{"compound": "monoclinic Sc3Ga5O12", "space_group": "Pm, #6", "method": "r²SCAN, averaged at 300 K", "direction-averaged hole mass [m0]": 5.26}
{"compound": "tetragonal Li2CaGeO4", "space_group": "I-42m, #121", "method": "RPBE", "average volume per atom [A^3/atom]": 11.8, "expt.": "volume 10.89 Å³/atom (diffraction)"}
{"compound": "orthorhombic KCuTe", "space_group": "Cmcm, #63", "method": "PBE", "crystal density [g cm⁻³]": 3.67, "E_coh [eV atom⁻¹]": 2.77}
{"compound": "Hf4N5", "space_group": "I4/m", "method": "r2SCAN", "average volume per atom [A^3/atom]": 12.6}
{"compound": "orthorhombic LaCr2B6", "space_group": "Immm, #71", "method": "r2SCAN", "crystal density [g cm⁻³]": 5.88}
{"compound": "KMn2AsS", "space_group": "Cmcm", "method": "r2SCAN", "energy gain of the FM state over the most stable alternative spin configuration [meV per magnetic atom]": -493}
{"compound": "PdCl2", "space_group": "R3m", "method": "PBE", "formation energy [eV atom⁻¹]": -0.52, "expt.": "PdCl2 (phase not stated): formation enthalpy -198.7 kJ/mol (298 K)"}
{"compound": "cubic MnBiAs2", "space_group": "Fd-3m, #227", "method": "r2SCAN", "calculated VBM–CBM gap [eV]": 0.00}
{"compound": "3C-SiC", "system": "under biaxial strain of -2.4% in the (001) plane", "method": "PBEsol+D3(BJ)", "calculated Eg^dir [eV]": 4.457, "expt.": "unstrained SiC (cubic, F-43m): smallest direct gap 6.0 eV (300 K)"}
{"compound": "NaSrAg4", "space_group": "F-43m", "method": "r2SCAN", "crystal density [g cm⁻³]": 6.71, "E_hull (compound itself excluded from the hull) [meV atom⁻¹]": 12, "DOS at EF [per eV per atom]": 0.47}
{"compound": "tetragonal LaNiSi3", "space_group": "I4mm, #107", "method": "r2SCAN", "crystal density [g cm⁻³]": 5.52, "E_hull (compound itself excluded from the hull) [meV atom⁻¹]": 1, "E_coh [eV atom⁻¹]": 5.18, "DOS at EF [per eV per atom]": 0.21}
{"compound": "orthorhombic Ga4AlSb5", "space_group": "Imm2, #44", "system": "(100) surface, thickness t = 4.4 Å", "method": "r2SCAN", "E_surf [J/m²]": 0.48}